Task: estimate the r²SCAN result for SrClBr (P4/nmm, tetragonal).
Answer: lattice constant a 5.098 Å, c lattice constant 7.192 Å, ρ_calc 3.607 g/cm³, average nearest-neighbour interatomic distance 3.101 Å and mean nearest-neighbour (NN) distance of strontium for a coordination number of 8 3.120 Å

Task: estimate the r²SCAN result for the point defect P_Ge (site 1 of 5) in Sn₅Ge₅Si₂ (P3m1, trigonal) (sublattice concentration 1/15).
Answer: lattice constant a 4.232 Å, c lattice constant 21.06 Å, average nearest-neighbor distance at the 4-coordinate dopant site 2.600 Å and change in average atomic volume -0.118 %

Q: What does HSE06 give for InAl₅As₅Sb (Cm, monoclinic) (uniaxial strain ε = -0.8% along [010])?
A: The lattice constant a is 13.68 Å, the b-axis length is 4.084 Å, the c lattice constant is 11.71 Å, the ρ_calc is 4.192 g/cm³, the average nearest-neighbour interatomic distance is 2.481 Å and the shortest bond length from Al to its first coordination sphere is 2.422 Å.

Q: What does r²SCAN give for the point defect Zn_In in Ni₂AuIn₂ (P4/mbm, tetragonal) (sublattice concentration 1/12)?
A: The lattice constant a is 6.875 Å, the c lattice constant is 3.343 Å, the average nearest-neighbor distance at the 6-coordinate dopant site is 2.510 Å and the change in average atomic volume is -1.314 %.

Task: estimate the r²SCAN result for the point defect Li_Ag (site 2 of 2) in 4H-Ag (P6₃/mmc, hexagonal) (sublattice concentration 1/36).
Answer: lattice constant a 2.899 Å, c lattice constant 9.485 Å, average nearest-neighbor distance at the 12-coordinate dopant site 2.882 Å and change in average atomic volume -0.358 %

Task: estimate the rVV10 result for the point defect Cr_Fe in FeZrBr₆ (C2/m, monoclinic) (sublattice concentration 1/4).
Answer: lattice constant a 6.586 Å, b-axis length 11.42 Å, c lattice constant 6.270 Å, average nearest-neighbor distance at the 6-coordinate dopant site 2.551 Å and change in average atomic volume 0.225 %

As measured, AlTi4N3 (P63/mmc) has a = 2.99, c = 23.37 Å.
Task: estimate the HSE06 result for AlTi₄N₃ (P6₃/mmc, hexagonal).
Answer: lattice constant a 2.964 Å and c lattice constant 23.280 Å

When CeIr2 (Fd-3m) is measured, a = 7.571 Å (C15 Cu2Mg type).
Task: estimate the HSE06 result for CeIr₂ (Fd3̄m, cubic).
Answer: lattice constant a 7.632 Å

Experimentally, C22H18Cl2N2Pd (P-1) has a = 6.586, b = 7.314, c = 10.724 Å (single crystal, 200 K, single-crystal X-ray diffraction, on the paper's own axes).
Task: estimate the r²SCAN+D3(BJ) result for C₂₂H₁₈Cl₂N₂Pd (P1̄, triclinic) (pressure: 4 GPa).
Answer: lattice constant a 6.161 Å, b-axis length 6.440 Å, c lattice constant 10.18 Å, ρ_calc 2.117 g/cm³, average nearest-neighbour interatomic distance 1.193 Å and shortest bond length from Pd to its first coordination sphere 2.004 Å

As measured, unstrained PtS2 (P-3m1) has a density of 7.85 g/cm³ (300 K).
Q: What does r²SCAN+D3(BJ) give for PtS₂ (P6₃mc, hexagonal) ((0001) plane strained biaxially by +0.8%)?
A: The lattice constant a is 3.565 Å, the c lattice constant is 10.50 Å, the ρ_calc is 7.449 g/cm³, the average nearest-neighbour interatomic distance is 2.391 Å, the shortest bond length from S to its first coordination sphere is 2.390 Å and the maximum first-shell bond length around sulfur is 2.393 Å.

Q: What does HSE06 give for CaZrTi₂O₇ (C2, monoclinic)?
A: The lattice constant a is 6.674 Å, the b-axis length is 9.125 Å and the c lattice constant is 5.153 Å.

Experimentally, ErSi (Cmcm) has a = 4.195, b = 10.353, c = 3.779 Å (diffraction, on the paper's own axes).
Task: estimate the SCAN result for ErSi (Cmcm).
Answer: lattice constant a 4.203 Å, b-axis length 10.350 Å and c lattice constant 3.772 Å

In experiments on Li2S (Fm-3m), a = 5.71 Å (fluorite, X-ray diffraction).
Task: estimate the PBEsol result for cubic Li₂S.
Answer: lattice constant a 5.651 Å

Q: What does r²SCAN+D3(BJ) give for Pt2Se3 (R-3m) (-3% biaxial strain in the (0001) plane)?
A: The lattice constant a is 3.626 Å, the c lattice constant is 52.38 Å, the ρ_calc is 10.47 g/cm³, the average nearest-neighbour interatomic distance is 2.462 Å, the shortest bond length from Se to its first coordination sphere is 2.416 Å and the maximum first-shell bond length around selenium is 2.494 Å.

Q: What does r²SCAN give for ordered AlP₀.₅Sb₀.₅ (P4̄m2, tetragonal) ((110) plane strained biaxially by -2%)?
A: The lattice constant a is 4.109 Å, the c lattice constant is 5.721 Å, the ρ_calc is 3.555 g/cm³, the average nearest-neighbour interatomic distance is 2.460 Å, the shortest bond length from P to its first coordination sphere is 2.413 Å and the maximum first-shell bond length around phosphorus is 2.413 Å.

Experiment gives CdTe (F-43m) a = 6.481 Å and a density of 5.86 g/cm³ (300 K).
Q: What does HSE06 give for zinc-blende CdTe (F4̄3m, cubic)?
A: The lattice constant a is 6.563 Å, the ρ_calc is 5.640 g/cm³, the average nearest-neighbour interatomic distance is 2.842 Å, the shortest bond length from Te to its first coordination sphere is 2.842 Å and the maximum first-shell bond length around tellurium is 2.842 Å.

Q: What does r²SCAN+D3(BJ) give for SbSeCl (R3̄m, rhombohedral)?
A: The lattice constant a is 3.995 Å and the c lattice constant is 36.68 Å.

Q: What does r²SCAN give for HfPtGa₆ (R3̄m, rhombohedral)?
A: The lattice constant a is 8.661 Å and the c lattice constant is 6.762 Å.

Q: What does r²SCAN give for Mg₄Au₃In (R3̄m, rhombohedral)?
A: The lattice constant a is 4.709 Å, the c lattice constant is 23.16 Å, the ρ_calc is 8.994 g/cm³, the average nearest-neighbour interatomic distance is 2.800 Å and the minimum atomic pair distance r_min is 2.727 Å.

Q: What does r²SCAN give for the point defect C_N (site 2 of 2) in Ga₅N₂P₂As (Imm2, orthorhombic) (sublattice concentration 1/10)?
A: The lattice constant a is 3.634 Å, the b-axis length is 3.617 Å, the c lattice constant is 25.36 Å, the average nearest-neighbor distance at the 4-coordinate dopant site is 2.028 Å and the change in average atomic volume is 0.300 %.

Task: estimate the r²SCAN result for MnAgF₆ (R3̄, rhombohedral) (remark: doubtful).
Answer: lattice constant a 4.981 Å, c lattice constant 14.01 Å and average distance from the Mn site to its 6 nearest neighbors 1.817 Å

Q: What does r²SCAN give for AuGe₄ (Ccce, orthorhombic) ((010) plane strained biaxially by +2.4%)?
A: The lattice constant a is 6.099 Å, the b-axis length is 10.42 Å, the c lattice constant is 6.110 Å, the ρ_calc is 8.337 g/cm³, the average nearest-neighbour interatomic distance is 2.639 Å and the shortest bond length from Ge to its first coordination sphere is 2.621 Å.

Task: estimate the r²SCAN result for ordered InP₀.₄As₀.₄Sb₀.₂ (Cm, monoclinic).
Answer: lattice constant a 14.35 Å, b-axis length 4.324 Å and c lattice constant 10.59 Å

Q: What does r²SCAN give for Ge substituting for Bi in Sr2ZnPBi (P-1) (1 in 6)?
A: The lattice constant a is 4.415 Å, the b-axis length is 7.664 Å, the c lattice constant is 9.495 Å, the average nearest-neighbor distance at the 2-coordinate dopant site is 2.461 Å and the change in average atomic volume is -1.460 %.

Q: What does HSE06+D3 give for SiTe (C2, monoclinic) (uniaxial strain ε = +0.5% along [100])?
A: The lattice constant a is 8.784 Å, the b-axis length is 4.067 Å, the c lattice constant is 7.399 Å, the ρ_calc is 4.152 g/cm³, the average nearest-neighbour interatomic distance is 2.451 Å and the shortest bond length from Te to its first coordination sphere is 2.523 Å.

Task: estimate the r²SCAN result for the point defect Mo_Ir in IrGe₄ (P3₁21, trigonal) (sublattice concentration 1/6).
Answer: lattice constant a 6.253 Å, c lattice constant 7.883 Å, average nearest-neighbor distance at the 8-coordinate dopant site 2.584 Å and change in average atomic volume 1.217 %

Task: estimate the r²SCAN result for the point defect Sn_Sb (next to 4 In) in In₅AlP₃Sb₃ (Cm, monoclinic) (sublattice concentration 1/9).
Answer: lattice constant a 14.48 Å, b-axis length 4.298 Å, c lattice constant 12.47 Å, average nearest-neighbor distance at the 4-coordinate dopant site 2.754 Å and change in average atomic volume -0.056 %

Q: What does r²SCAN give for NbW2Al (P4/mmm)?
A: The lattice constant a is 4.308 Å, the c lattice constant is 3.466 Å, the ρ_calc is 12.59 g/cm³, the average nearest-neighbour interatomic distance is 2.765 Å and the mean nearest-neighbour (NN) distance of tungsten for a coordination number of 14 is 2.945 Å.

In the lab, MoO3 (P21/m) shows a = 3.954, b = 3.687, c = 7.095 Å (on the paper's own axes). In the lab, unstrained MoO3 (Pnma) shows a density of 4.7 g/cm³ (given as relative density).
Q: What does r²SCAN+rVV10 give for MoO₃-II (uniaxial strain ε = -3% along [100])?
A: The lattice constant a is 3.785 Å, the b-axis length is 3.707 Å, the c lattice constant is 7.117 Å, the ρ_calc is 4.920 g/cm³, the average nearest-neighbour interatomic distance is 1.763 Å and the shortest bond length from Mo to its first coordination sphere is 1.672 Å.

In experiments on SrCu2O3 (Cmmm), a = 3.93 Å (290 K, powder X-ray diffraction, on the paper's own axes).
Q: What does PBEsol give for SrCu₂O₃ (Cmmm, orthorhombic)?
A: The lattice constant a is 3.911 Å, the b-axis length is 11.42 Å, the c lattice constant is 3.494 Å, the ρ_calc is 5.590 g/cm³, the average nearest-neighbour interatomic distance is 2.006 Å and the maximum first-shell bond length around copper is 1.956 Å.

Task: estimate the r²SCAN result for Ca₄Zn₃In (Fmmm, orthorhombic).
Answer: lattice constant a 7.369 Å, b-axis length 7.517 Å, c lattice constant 14.77 Å, ρ_calc 3.826 g/cm³, average nearest-neighbour interatomic distance 3.197 Å and mean nearest-neighbour (NN) distance of indium for a coordination number of 8 3.243 Å

Q: What does r²SCAN give for the point defect Rh_Ge in half-Heusler TiPtGe (sublattice concentration 1/8)?
A: The lattice constant a is 5.960 Å, the average nearest-neighbor distance at the 4-coordinate dopant site is 2.652 Å and the change in average atomic volume is 0.641 %.